Crystal & Space group & Case & Theory & Remark & Result & experiment \\
\hline
cubic CaSe(100) covered by tetragonal Ta4N5(001) & - & - & r2SCAN+rVV10 & this method failed a lab check: work of separation & interfacial work of separation 0.78 J/m² & - \\
Ni2VAl & Fm-3m & - & r2SCAN & - & lightness in the CIE L*a*b* color space 79; a* coordinate in CIELAB color space -5; colour coordinate b* -6; chroma (C*ab) 7 & - \\
Pd12AlSb3 & P4/mmm & - & r2SCAN & - & n(Pd 4d) per atom summed over filled states 9.4; mean energy of the filled palladium 4d states measured from the Fermi level -3.15 eV; n(Al 3p) per atom summed over filled states 1.9; mean energy of the filled aluminum 3p states measured from the Fermi level -4.18 eV; n(Sb 5s) per atom summed over filled states 1.6; mean energy of the filled antimony 5s states measured from the Fermi level -10.12 eV & - \\
YBiS3 & P21/m & - & r2SCAN+SOC & - & Seebeck coefficient S of the undoped material at 900 K 44 μV/K & - \\
La3GaO6 & Cmc21 & interstitial O & r2SCAN with HSE06 band edges & further charges may be stable & ZPL position for electron capture by a center of charge 0 3.03 eV; classical energy barrier to non-radiative electron capture by the defect in charge state 0 0.00 eV & - \\
MnNiRhAl & F-43m & - & r2SCAN & - & mean Bader charge on manganese atoms 0.72 e; mean Bader charge on nickel atoms -0.73 e; mean Bader charge on rhodium atoms -1.84 e; mean Bader charge on aluminum atoms 1.85 e & - \\
Rb3CePu2O9 & Cm & - & r2SCAN & - & E_form -2.77 eV atom⁻¹ & - \\
C15H14O2 & P-1 & - & r2SCAN+rVV10 & - & n(C 2p) per atom summed over filled states 2.8; band center ε_2p − E_VBM of occupied C states -4.76 eV; n(H 1s) per atom summed over filled states 0.7; band center ε_1s − E_VBM of occupied H states -5.42 eV; n(O 2p) per atom summed over filled states 4.6; band center ε_2p − E_VBM of occupied O states -4.24 eV & - \\
CaAgGa & Imm2 & - & r2SCAN & - & stiffness coefficient c44 25.9 GPa; stiffness coefficient c55 32.5 GPa; stiffness coefficient c66 20.6 GPa & - \\
ordered BaSe0.5Te0.5 & R3m & - & PBEsol+D3 & - & atomic volume 37.7 Å3/atom & - \\
ZrOS & P213 & S vacancy & DD-RSH-CAM & further charges may be stable & double donor level (2+/1+) above Ev 2.36 eV; double donor level (2+/1+) below Ec 1.48 eV; donor level (1+/0) above Ev 2.77 eV; donor level (1+/0) below Ec 1.07 eV & - \\
Mg2Pd2Ga3 & C2/m & - & r2SCAN & metallic, and in good metals electrons carry most of the heat & electronic thermal conductivity LσT at room temperature (Wiedemann–Franz) 50 W/m·K; B/G ratio 2.17; longitudinal wave velocity 4.77 km s⁻¹; vt 2.55 km s⁻¹; average elastic wave velocity vm 2.85 km s⁻¹; ΘD 330 K; κ_min 0.83 W/m·K & - \\
a-Si0.61Ba0.26La0.13OxNy (N/(N+O) = 0.13) & - & - & r2SCAN+rVV10 & a learned potential made the glass & harmonic cV at 500 K 0.560 J/(g K); harmonic cV at 600 K 0.588 J/(g K) & - \\
colquiriite-type LiCaCrF6 & - & - & HSE06 & without scattering by spins & lattice thermal conductivity κa at room temperature (Boltzmann transport, HSE06 hybrid functional) 3.78 W/m·K; HSE06 phonon thermal conductivity in the b direction at room temperature from Boltzmann transport theory 3.78 W/m·K; HSE06 lattice thermal conductivity κ_lat in the c direction at room temperature from the phonon Boltzmann equation 3.74 W/m·K; HSE06-BTE average κ_lat at room temperature with no isotope scattering 3.78 W/m·K; lattice thermal conductivity along the most conductive direction at room temperature from the Boltzmann transport equation with HSE06 3.78 W/m·K & - \\
MgBeSn2P4 & I-4 & - & r2SCAN & signs depend on the cell's orientation & piezoelectric coefficient d14 0.9 pC/N; piezoelectric coefficient d15 -0.4 pC/N; piezoelectric coefficient d31 -0.6 pC/N; piezoelectric coefficient d36 0.1 pC/N & - \\
SrCa2Cu & Cmcm & - & r2SCAN & - & real permittivity ε′ at 633 nm -9.9; ε″(633 nm) 6.2 & - \\
RaMn2P2 & I4/mmm & - & r2SCAN & - & mean Bader charge on radium atoms 1.41 e; mean Bader charge on manganese atoms 0.84 e; mean Bader charge on phosphorus atoms -1.54 e & - \\
Ba6HgTe3I2 & C2/m & - & r2SCAN+rVV10 & - & mean Bader charge on barium atoms 1.32 e; mean Bader charge on mercury atoms -1.65 e; mean Bader charge on tellurium atoms -1.48 e; mean Bader charge on iodine atoms -0.90 e & - \\
Ru2CoAl3 & Cmmm & - & BEEF-vdW & - & mean density of states in a window of roughly ±0.2 eV centred on EF 0.748 states/eV per atom & - \\
GaAl2Sb3 & Cc & substitutional Sm on the Ga site (Sm_Ga), growth conditions giving the lowest defect formation energy & r2SCAN+rVV10 with HSE06 band edges & - & defect formation energy E^f for a mid-gap Fermi level 2.59 eV & - \\
Au2ZnGa2 & P-3m1 & with the lattice vectors of Pt2ZnGa2 & HSE12s & - & mean density of states in a window of roughly ±0.2 eV centred on EF 0.162 states/eV per atom & - \\
Sn4PtS8Se2 & Cm & nanosheet, 1L & r2SCAN+D3(BJ)-ATM & - & cleaving energy 0.23 J/m² & - \\
rock-salt titanium mononitride & Fm-3m & - & r2SCAN & - & volumetric expansion from zero-point vibrations relative to the static lattice 0.76 % of volume; equilibrium volume at room temperature 9.58 Å3/atom; theoretical density at a temperature of 300 K 5.36 g/cm3; B_static 295 GPa; bulk modulus at 0 K 287 GPa; bulk modulus at room temperature 284 GPa & volume 9.51 Å³/atom (diffraction), density 5.43 g/cm³ (theoretical density), bulk modulus 292 GPa \\
Bi2FeGaO6 & Cm & - & r2SCAN+U & - & minimum Ga–O interatomic distance 1.83 Å; minimum Fe–O interatomic distance 1.84 Å; minimum Bi–O interatomic distance 2.18 Å & - \\